Calculated properties

Formula  Symmetry  Case  Functional  Remark  Result  experiment
MgPt3O8  R-3m  -  BEEF-vdW  -  mean atomic volume 13.1 A^3/atom  -
ordered Mg$_{0.5}$Zn$_{0.5}$Se  I-42d, #122  -  r2SCAN and r2SCAN+rVV10  signs depend on the cell's orientation  electronic term of the EO tensor element r$_{41}$ -1.46 pm/V; electronic term of the EO tensor element r$_{63}$ -1.48 pm/V  -
SrAg2ScF8  P-1  -  DFT (r2SCAN)  has imaginary modes  largest imaginary phonon frequency -108 1/cm  -
LuCo6Ge6  P6/mmm  -  DFT (r2SCAN)  -  volumetric mass density 9.39 g/cm3  -
nevskite (BiSe)  P-3m1  -  DFT-LDA  -  net spin moment 0.00 μ_B/atom  -
Ba$_{2}$HfO$_{4}$  Pbam, #55  electrons  r2SCAN with spin–orbit coupling  -  thermopower S with 1e+18 carriers/cm³ at 900 K -587 μV/K; thermopower S with 1e+19 carriers/cm³ at 900 K -389 μV/K; thermopower S with 1e+20 carriers/cm³ at 900 K -201 μV/K; thermopower S with 1e+21 carriers/cm³ at 900 K -76 μV/K  -
Ba$_{2}$ZnSeO$_{6}$  Fm-3m, #225  -  vdW-DF3-opt2  -  mean atomic volume 12.9 A^3/atom  -
Mo$_{3}$B$_{2}$  P4/mbm, #127  at 600 K  DFT (r2SCAN)  -  cubic anharmonic force as a percentage of the harmonic force at classical thermal displacements 16; percentage contribution of four-phonon processes to the scattering of heat-carrying phonons 13; wave-like tunneling share of κ$_{L}$ in percent 1  -
LaIr$_{3}$Ge$_{2}$  P6/mmm, #191  -  DFT (r2SCAN)  has imaginary modes  largest imaginary phonon frequency -22 1/cm; max. phonon frequency 299 1/cm  -
A15 Nb3Pb  Pm-3n  -  RPBE  -  formation energy per atom 0.13 eV atom⁻¹  formation enthalpy -41.6 kJ/mol (high-temperature direct synthesis calorimetry)
MgS (100) (Fm-3m) on a BN (0001) (P6$_{3}$/mmc) substrate  -  -  r2SCAN+rVV10 with HSE06 band edges  -  barrier height for holes going from MgS to BN 0.89 eV; barrier height for electrons going from BN to MgS -0.80 eV  -
CoGa$_{4}$Al  I4/mcm, #140  -  DFT (r2SCAN)  -  electron-phonon interaction constant λ$_{el}$-ph 0.67; relative contribution of the three lowest phonon branches to λ 23 %; critical temperature for superconductivity 3.3 K; T$_{c}$ (anisotropic) 3.7 K; T$_{c}$^McMillan 3.7 K; T$_{c}$^AD 3.8 K  -
zincblende gallium(III) arsenide  -  complex of carbon on the arsenic site and an arsenic-on-gallium antisite defect (CAs–AsGa)  DFT (r2SCAN)  -  (+/0) defect level above the top of the valence band 0.45 eV; (0/-) defect level above the top of the valence band 0.80 eV  -
CoHf$_{6}$Cl$_{15}$  Im-3m, #229  -  DFT (r2SCAN)  -  energy above the ground-state hull 0.0 meV per atom; atomization energy per atom 4.78 eV atom⁻¹; volumetric mass density 5.25 g/cm3; ΔE$_{f}$ with SOC -1.939 eV atom⁻¹  -
CeVO$_{4}$Cl  C2/m, #12  at 300 K  DFT (r2SCAN)  -  cubic anharmonic force as a percentage of the harmonic force at classical thermal displacements 15; percentage contribution of four-phonon processes to the scattering of heat-carrying phonons 15; wave-like tunneling share of κ$_{L}$ in percent 14  -
MnV4O12  P1  -  r2SCAN+U  -  Néel point 2.5 K; T$_{MFA}$ 4.1 K; Weiss temperature -2.9 K; energy span of the magnon dispersion 0.80 meV; max. magnon speed 0.44 km s⁻¹; minimum magnon velocity v$_{min}$ 0.15 km s⁻¹  -
Heusler Ru$_{2}$ZrSn  -  -  r2SCAN+rVV10  -  formation energy per atom -0.68 eV atom⁻¹  -
Sc$_{6}$Cu$_{5}$Ge  Immm, #71  -  DFT (r2SCAN)  -  average imaginary part of the interband relative permittivity (800–2500 nm) 22  -
Mg(BF4)F  C2/c  electrons  HSE06 with spin–orbit coupling  -  thermopower S with 1e+18 carriers/cm³ at 300 K -430 μV/K; thermopower S with 1e+19 carriers/cm³ at 300 K -237 μV/K; thermopower S with 1e+20 carriers/cm³ at 300 K -82 μV/K  -
Zr2CoAg  P4/mmm  -  DFT (r2SCAN)  -  Im ε$_{inter}$ at ħω = 0.5 eV 98; Im ε$_{inter}$ at ħω = 0.75 eV 70; Im ε$_{inter}$ at ħω = 1 eV 41; Im ε$_{inter}$ at ħω = 1.25 eV 22; Im ε$_{inter}$ at ħω = 1.5 eV 17; Im ε$_{inter}$ at ħω = 2 eV 15  -
YZnGa  P63/mmc  -  DFT (r2SCAN)  -  unscreened Drude ħω_p 3.89 eV; smallest eigenvalue of the unscreened plasma frequency tensor 2.79 eV; ħω of the lowest plasmon 13.78 eV; plasmonic FOM (−Re ε/Im ε) at 633 nm 0.39; solar absorptance α$_{s}$ (opaque) 44 %; luminous transmittance of a 10 nm thick film 40 %  -
GaSnMoO6  P42nm  at 300 K  r2SCAN+U  -  cubic anharmonic force as a percentage of the harmonic force at classical thermal displacements 13; percentage contribution of four-phonon processes to the scattering of heat-carrying phonons 4; wave-like tunneling share of κ$_{L}$ in percent 4  -
BaGeTeO$_{6}$  P312, #149  tellurium vacancy (VTe), in the growth that favours it most  r2SCAN with HSE06 band edges  further charges may be stable  energy of formation for net charge -3 with the electron chemical potential at the VBM 19.41 eV; energy of formation for net charge -4 with the electron chemical potential at the VBM 23.89 eV; energy of formation for net charge -5 with the electron chemical potential at the VBM 29.52 eV; energy of formation for net charge -6 with the electron chemical potential at the VBM 34.85 eV  -
Zr2CoZn3  R-3m  -  DFT (r2SCAN)  -  mean net atomic charge of Zr from Bader analysis 1.21 e; mean net atomic charge of Co from Bader analysis -0.73 e; mean net atomic charge of Zn from Bader analysis -0.56 e  -